crystal, symmetry, case, functional, remark, result, expt.
P4/mmm NbRu(111) on top of Pmna PdP2O6(210), -, -, r2SCAN+rVV10, this method failed a lab check: work of separation, ideal work of separation 2.70 J/m², -
Ge2 Se6 Si1, "C2/c, #15", substitutional Co on the Si site, "r2SCAN+rVV10, against HSE06's band edges", -, depth of the donor charge transition level from the CBM 1.81 eV; acceptor ionisation energy (EA − EV) 0.72 eV; depth of the defect's deepest level from the nearer band edge 0.72 eV, -
α-AlF3, -, -, r2SCAN meta-GGA, -, compression modulus 47 GPa, "bulk modulus = 53.06 GPa (powder, 295 K, diamond-anvil X-ray diffraction)"
NaSrP3O9, P-1, at 300 K, r2SCAN meta-GGA, -, median heat-carrier MFP 9.6 nm; median group velocity of heat-carrying phonons 2.7 km/s; median phonon lifetime (heat-carrying modes) 3.2 ps, -
FrLiAmO3, Cmcm, -, r2SCAN meta-GGA, -, ħω_p 1.93 eV; rms electron group velocity at EF 3.13 ×10⁵ m/s; interconnect figure of merit ρλ 45.6 ×10⁻¹⁶ Ω m²; min. plasma freq. 0.09 eV; highest plasma frequency ωp in any direction 2.92 eV; figure of merit ρλ along the optimal transport axis 20.5 ×10⁻¹⁶ Ω m², -
LaAgSnSe3, P21/m, at 300 K, r2SCAN+rVV10, -, κL ∥ a (within one 100 nm grain) 0.56 W/m-K; intragrain lattice thermal conductivity along b for a grain size of 100 nm 0.91 W/m-K; intragranular κ_lat along the c axis (grain size 100 nm) 0.63 W/m-K, -
F1 S1 Sm1(100) surface, "P4/nmm, #129", "top layer F1 S1 Sm1, then F1 S1 Sm1", r2SCAN meta-GGA, -, outward relaxation of surface Sm atoms relative to the slab center -0.06 Å; outward relaxation of surface S atoms relative to the slab center 0.05 Å; outward relaxation of surface F atoms relative to the slab center 0.94 Å, -
SnAgGe, F-43m, on the lattice of SnPtGe, DFT-LDA, -, lowest optical phonon frequency at Γ (imaginary shown as negative) 131.9 cm^-1, -
Ag1 Al1 Au6 Sr2, "C2/m, #12", -, r2SCAN meta-GGA, -, ħω_p 4.00 eV; rms electron group velocity at EF 6.78 ×10⁵ m/s; interconnect figure of merit ρλ 21.7 ×10⁻¹⁶ Ω m²; min. plasma freq. 3.21 eV; highest plasma frequency ωp in any direction 4.56 eV; figure of merit ρλ along the optimal transport axis 17.3 ×10⁻¹⁶ Ω m², -
cubic CaF2, -, F–H complex (F_i–H_i), r2SCAN meta-GGA, -, complex binding energy (positive if bound) for F_i[0] + H_i[+1] → (F_i–H_i)[+1] 0.18 eV; complex binding energy (positive if bound) for F_i[-1] + H_i[+1] → (F_i–H_i)[0] 1.48 eV; complex binding energy (positive if bound) for F_i[-1] + H_i[-1] → (F_i–H_i)[-2] -0.36 eV, -
C10H4Cl2N2S, "P-1, #2", -, r2SCAN+rVV10, -, modulus of rigidity 6.3 GPa; elastic modulus (E) 16.0 GPa; ν 0.28; crystal density 1.81 g/cc; modulus of hydrostatic compression 12.0 GPa; A^U 4.2, -
rock-salt InN, Fm-3m, -3% uniaxial strain along [110], HSE06 hybrid DFT, -, crystal density 8.705 g/cc; ⟨dNN⟩ 2.288 Å; shortest bond length from In to its first coordination sphere 2.288 Å; largest In–ligand distance in the first coordination shell 2.349 Å; mean transverse normal strain 0.768 %, "unstrained InN (wurtzite, P63mc): density = 6.916 g/cm³ (X-ray density)"